DFT results

fcc Ir (Fm-3m), +3.6% shear strain between [001] and [110] / r2SCAN / density of electronic states g(E) within roughly 0.2 eV on either side of the Fermi level 0.881 states/eV per atom / average electron speed at the Fermi level 8.074 10⁵ m/s / intraband plasma frequency ω$_p$ (isotropic average) 10.83 eV / orientation-averaged ρλ product 3.702 10⁻¹⁶ Ω m² / strain energy per atom 16.18 meV per atom / shearing stress (τ) 10.20 GPa [measured: Ir (Fm-3m): product of resistivity and mean free path = 3.8 10⁻¹⁶ Ω m² (film, 295 K, by Fuchs' model, Fuchs-Sondheimer fit of resistivity against thickness)]
RbAl2AsO6 (P-31m) / r²SCAN+rVV10, from the elastic constants / longitudinal elastic wave velocity of the polycrystalline aggregate 5.97 km/s / transverse elastic wave velocity v$_t$ of the polycrystalline material 3.27 km/s / Debye temperature θ$_D$ calculated from elastic constants 345 K
LaLiTe$_2$ (No. 14) / r²SCAN, of the electrons alone, at long wavelengths / birefringence Δn 0.127 / refractive index n 2.823
alpha-magnesium hydride (No. 136) / rev-vdW-DF2 / mean atomic volume 10.4 Å^3/atom [measured: volume = 10.27 Å³/atom (diffraction)]
AlCl3 (C2/m), +1.2% biaxial strain in the (001) plane / PBE+D3(BJ) / static k value 5.7
NbHf$_2$Te$_2$ (No. 139) / vdW-DF3-opt2 / net spin moment 0.00 μ_B/atom
WSiC$_2$ (No. 186), substitutional Sb on the Si site (SbSi), 1 out of 8 / PBEsol / density of electronic states g(E) within roughly 0.4 eV on either side of the Fermi level 0.383 states/eV per atom
rock-salt CsCl (Fm-3m) / LDA / Poisson's ratio (Voigt–Reuss–Hill average) 0.330 / polycrystalline longitudinal sound velocity 2.837 km/s / polycrystalline transverse sound velocity 1.428 km/s / θ$_D$ from the mean sound velocity 141.7 K [measured: CsCl (CsCl type, Pm-3m): longitudinal speed of sound = 2.82 km/s (286 K, Hill average from single-crystal constants, ultrasonic pulse), transverse speed of sound = 1.586 km/s (298 K, Hill average from single-crystal constants, ultrasonic pulse); CsCl (Pm-3m): Debye temperature = 180 K (calorimetric, approximate high-temperature limit); CsCl (cubic, Pm-3m): Poisson's ratio = 0.27 (293 K, polycrystal average from single-crystal data)]
BaSr4O5 (I4/mmm) / r²SCAN+rVV10 with independent particles and HSE06's gap, at long wavelengths / independent-particle birefringence Δn in the long-wavelength limit 0.002 / static refractive index in the independent-particle approximation 1.85
ReLi$_2$O$_3$ (No. 12) / r²SCAN linear response, Monte Carlo / Néel temperature from linear-response theory 162 K
SiSn (No. 187) / PBEsol / bulk modulus 62 GPa
Lu(SeO3)F (P21/m) / HSE06 / calculated smallest direct gap 5.50 eV